DFT results

vdW-DF3-opt2 predicts that AsBi2 in P-3m1 has a calculated E_g of 0.00 eV. PBE0 gives α-alane ((10-10) plane strained biaxially by +1%) a calculated E_g of 4.26 eV. Experimentally, unstrained AlH3 (R-3c) has an optical gap of 3.72 eV (powder, UV-vis diffuse reflectance absorption edge). PBEsol gives NaInO2 in R-3m (+3.6% biaxial strain in the (0001) plane) a calculated E_g of 1.75 eV. Experiment gives unstrained NaInO2 (rhombohedral delafossite, R-3m) a band gap of 3.9 eV (powder, diffuse reflectance spectroscopy). PBE+D3 predicts that a 2D sheet of SSeSn (ε_biax = +3% in plane) has a calculated E_g of 1.11 eV. DD-r2SCANH with spin-orbit coupling predicts that BeMg2Se3 in Cmc21 has a calculated E_g of 4.69 eV. HSE06 with spin-orbit coupling gives stannite Cu2SiTe4Zn a calculated E_g of 0.81 eV. Experimentally, Cu2SiTe4Zn (I-42m) has a band gap of 1.47 eV (tetragonal). HSE06 predicts that AuLaMgSb2 in P3m1 has a calculated E_g of 0.42 eV. HSE06 gives BeNaP in P4/nmm a calculated E_g of 2.24 eV. PBE gives Al3CoNiRu in P4mm a calculated E_g of 0.00 eV. rev-vdW-DF2 predicts that the (100) surface of PdNiGe in P4/nmm (9.1 Å film) has a calculated E_g of 0.00 eV. r2SCAN predicts that CrF5Lu in P4/mmm has a calculated E_g of 3.24 eV. HSE06 predicts that BiBr6Cs2Cu in Fm-3m has a calculated E_g of 1.65 eV. HSE06 predicts that calcium fluoride in Fm-3m (under an applied pressure of 8 GPa) has a calculated E_g of 9.99 eV. As measured, CaF2 (Fm-3m) at ambient pressure has a band gap of 12.6 eV. LDA gives GaN2Y in P3m1 (at the lattice parameters of InGaN2) a calculated E_g of 1.25 eV. r2SCAN+rVV10 gives Cl2K3NaS3 in Pmn21 a calculated E_g of 1.87 eV. HSEsol gives La2Se4Sr in P2/m a calculated E_g of 2.10 eV. r2SCAN+D4 predicts that α-iodic acid has a calculated E_g of 3.66 eV. DD-RSH-CAM with spin-orbit coupling predicts that Mg3TeS2 in Cmc21 has a calculated E_g of 4.40 eV. PBE+D3 predicts that P2O2F4 in P21 has a calculated E_g of 5.16 eV. PBE predicts that CdPb3Te4 in R-3m has a calculated E_g of 0.30 eV. G0W0 with spin-orbit coupling predicts that AgF4Li in P21/c has a calculated E_g of 4.38 eV. HSE06 gives NbP2Ta in Imm2 (under uniaxial strain of +1.5% in the [010] direction) a calculated E_g of 0.00 eV. WC predicts that CdMg3S4 in P3m1 has a calculated E_g of 2.18 eV. PBE predicts that GdRb5S4 in Pmmn has a calculated E_g of 2.13 eV. r2SCAN+rVV10 gives Ba2NbN3 in Cmc21 a calculated E_g of 1.09 eV. DD-RSH-CAM with spin-orbit coupling predicts that BiBr6K3 in R3 has a calculated E_g of 4.88 eV. an optimally tuned hybrid with spin-orbit coupling predicts that KAs2BrCl6 in Ima2 has a calculated E_g of 5.43 eV. rev-vdW-DF2 gives phosphorus triiodide in P63cm a calculated E_g of 1.65 eV. HSE06 predicts that CsO2Sc in P63/mmc has a calculated E_g of 3.80 eV. GW (G₀W₀@PBE) predicts that epsilon-iron monosilicide (under an applied pressure of 8 GPa) (remark: doubtful) has a calculated E_g of 0.18 eV. Experimentally, FeSi (cubic B20, P213) at ambient pressure has a band gap of 0.07 eV (single crystal, 10 K, infrared reflectivity with Kramers-Kronig analysis). r2SCAN+rVV10 predicts that BiSn3Se4Br in Cm has a calculated E_g of 0.64 eV. optB88-vdW gives RhTa3 in Pm-3m a calculated E_g of 0.00 eV. As measured, RhTa3 (A15, Pm-3n) has a band gap of 0 eV (a metal, no gap).